DFT results

CaAu2 [P63/mmc] was studied in r²SCAN, where its plasma frequency equals 5.35 eV, its rms Fermi velocity equals 9.03 ×10⁵ m/s, its resistivity times mean free path equals 16.1 ×10⁻¹⁶ Ω m², its lowest plasma frequency equals 4.62 eV, its highest plasma frequency equals 5.68 eV and its resistivity times mean free path along best axis equals 14.7 ×10⁻¹⁶ Ω m². Within HSE06 with spin–orbit coupling, p-type transport in RhBiTeO6 [P-31c] is found to have a Seebeck coefficient at 900 K (doping 1e+18 per cm³) of 756 μV/K, a Seebeck coefficient at 900 K (doping 1e+19 per cm³) of 558 μV/K, a Seebeck coefficient at 900 K (doping 1e+20 per cm³) of 360 μV/K and a Seebeck coefficient at 900 K (doping 1e+21 per cm³) of 164 μV/K. amorphous C86H14 at 3.024 g/cm³ was studied in r2SCAN+rVV10 (remark: a learned potential made the glass), where its Young's modulus equals 669.968 GPa, its mean coordination equals 3.701, its mean bond length equals 1.512 Å, its formation energy equals 0.488 eV/atom and its pressure equals 21.656 GPa. Within r²SCAN, Sr2Mg3Au4Al [P-4m2] is found to have a width of hyperbolic range of 0.00 eV and a mean interband ε2 from 800 to 2500 nm of 42. Au4Mg2Y3 [Amm2] was studied in r²SCAN, where its unscreened plasma energy of free electrons equals 4.07 eV, its least unscreened plasma energy over polarisations equals 3.54 eV, its lowest plasmon equals 11.80 eV, its plasmonic quality −ε1/ε2 at 633 nm equals 0.26, its sunlight absorbed by an opaque piece equals 37 % and its daylight through a 10 nm film equals 29 %. RuInCa2O6 [C2/m] was studied in r²SCAN, where its formation energy equals -2.20 eV/atom. Within r²SCAN, ZnSe [P6_3/mmc] is found to have a volume of 19.0 Å³/atom. As measured, ZnSe (F-43m) has a volume of 22.55 Å³/atom (diffraction). Within DFT-LDA, rocksalt PbSe [Fm-3m] is found to have a highest zone-centre vibration of the computed cell of 95.91 cm⁻¹. 2H-MoS2 was studied in HSE, where its electronic permittivity equals 11.3, its refractive index equals 3.36, its birefringence equals 1.452, its reflectance below the gap equals 0.293 and its electronic polarisability equals 10.0 Å³ per formula unit. Experimentally, MoS2 (P63/mmc) has an electronic permittivity of 6.2 (single crystal, along c, oscillator fit to polarized infrared reflectance), a refractive index of 4.7 (hexagonal, at 589 nm, single value for anisotropic crystal) and a size of the birefringence of 1.34 (layered, uniaxial, at 1550 nm, optically negative, spectroscopic ellipsometry). Zn4NiBa2 [I4/mmm] was studied in r²SCAN, where its mean Bader charge (Ba) equals 1.17 e, its mean Bader charge (Ni) equals -0.73 e and its mean Bader charge (Zn) equals -0.40 e. IrCa2Li3O6 [C2/m] was studied in r²SCAN, where its mean Bader basin volume (Li) equals 3.3 Å³, its mean Bader basin volume (Ca) equals 11.3 Å³, its mean Bader basin volume (Ir) equals 11.6 Å³ and its mean Bader basin volume (O) equals 15.1 Å³. Within r²SCAN, lithium niobate-type ZnGeO3 (remark: signs depend on the cell's orientation) is found to have an ions' part of the Pockels coefficient (r33) of 0.50 pm/V, an ions' part of the Pockels coefficient (r22) of 0.34 pm/V, an ions' part of the Pockels coefficient (r13) of -0.09 pm/V and an ions' part of the Pockels coefficient (r51) of -0.06 pm/V. RbC4O2N2H3S [C2/m] was studied in r²SCAN, where its quadrupole coupling size (O) equals 7.48 MHz, its highest NQR line (O) equals 2.00 MHz, its field gradient Vzz (N) equals -5.44 ×10²¹ V/m², its field gradient's asymmetry (N) equals 0.62, its quadrupole coupling size (N) equals 2.69 MHz and its highest NQR line (N) equals 2.43 MHz. Within HSE06 with spin–orbit coupling, Al5Mo [P6_322] is found to have a undoped Seebeck coefficient (a, 600 K) of 8 μV/K, a undoped Seebeck coefficient (a, 900 K) of 10 μV/K, a undoped Seebeck coefficient (c, 300 K) of -1 μV/K and a undoped Seebeck coefficient (c, 600 K) of -3 μV/K. C18H12F4I2N2 [P-1] was studied in r2SCAN+rVV10, where its elastic constant (C45) equals -9.0 GPa, its elastic constant (C46) equals -12.0 GPa and its elastic constant (C56) equals 11.4 GPa. Within r²SCAN, GaZn2Mg [P4/mmm] is found to have an electrons per atom (filled shells, Zn 3d) of 10, a band centre from the Fermi level (filled shells, Zn 3d) of -7.76 eV, an electrons per atom (filled shells, Ga 4s) of 1.7, a band centre from the Fermi level (filled shells, Ga 4s) of -6.41 eV, an electrons per atom (filled shells, Ga 4p) of 3.4 and a band centre from the Fermi level (filled shells, Ga 4p) of -3.39 eV. Within r2SCAN+rVV10, LiF (001) with a Re (0001) overlayer (remark: this method failed a lab check: a work of adhesion's change between two substrates) is found to have a work of separation of 0.42 J/m², a work of adhesion (at most twice the metal's surface energy) of 0.42 J/m² and a contact angle of 150 degrees. Within r²SCAN, HfTaFeCo [F-43m] is found to have an elastic constant (C11) of 306 GPa, an elastic constant (C12) of 119 GPa and an elastic constant (C44) of 69.5 GPa. Within HSE, CrMnCl6 [C2] is found to have a computed least direct gap of 1.64 eV. Within r²SCAN, the ZnEuSi(10-10) surface [P6_3/mmc] (terminated by 2 Eu, with ZnSi beneath) is found to have a work function of 2.46 eV. Within r²SCAN, SbO2F [Cc] (at 600 K) is found to have a median free path (heat carriers) of 17 nm, a median speed (heat carriers) of 3.9 km/s and a median lifetime (heat carriers) of 4.0 ps. Within DFT-LDA, SnNbHfS6 [R3] is found to have a volume of 20.6 Å³/atom. AlAs0.875Sb0.125/Al0.8125Ga0.1875As on AlAs(001) was studied in HSE06 with spin–orbit coupling, where its electron barrier from the first layer into the second equals 0.149 eV, its hole barrier from the first layer into the second equals 0.185 eV, its computed first layer's gap equals 1.646 eV and its computed second layer's gap equals 1.980 eV. Within AM05, MnHfF6 [R-3] (remark: doubtful) is found to have an electron effective mass of 2.33 m_e. C5H3CdN5O2 [P2_1/c] was studied in HSE, where its computed least direct gap equals 3.52 eV and its computed band gap with spin-orbit coupling equals 3.49 eV. Within r²SCAN, ZnFe2Ti2 [Immm] is found to have a states at the Fermi level per eV per atom of its element (Ti 3d) of 0.89, a states at the Fermi level per eV per atom of its element (Fe 3d) of 0.69 and a states at the Fermi level per eV per atom of its element (Zn 3d) of 0.016. The (001) surface of WMo2Si6 [Fmmm] (13.6 Å film) was studied in HSE12+SOC, where its density of states within about 0.2 eV of the Fermi level equals 0.150 states/eV per atom. NaAsTeO6 [P-31c] was studied in r²SCAN, where its energy above hull equals 0.0 meV/atom, its cohesive energy equals 3.97 eV/atom, its density equals 4.78 g/cm³ and its formation energy with spin-orbit coupling equals -1.376 eV/atom. Within r²SCAN, AlZnCu2 [P4/mmm] is found to have a states at the Fermi level per eV per atom of its element (Cu 3d) of 0.048, a states at the Fermi level per eV per atom of its element (Zn 3d) of 0.006 and a states at the Fermi level per eV per atom of its element (Al 3p) of 0.25. Pt3PdY2Si4 [P-4m2] was studied in r²SCAN, where its elastic constant (C11) equals 241 GPa, its elastic constant (C12) equals 94.5 GPa, its elastic constant (C13) equals 140 GPa, its elastic constant (C33) equals 239 GPa, its elastic constant (C44) equals 69.5 GPa and its elastic constant (C66) equals 31.8 GPa. ScYO3 [Ibca] was studied in r²SCAN, where its bulk modulus equals 162 GPa. The (10-10) surface of TaAu5 [P-62m] (17.1 Å film) was studied in GGA-PBEsol, where its work function equals 5.27 eV.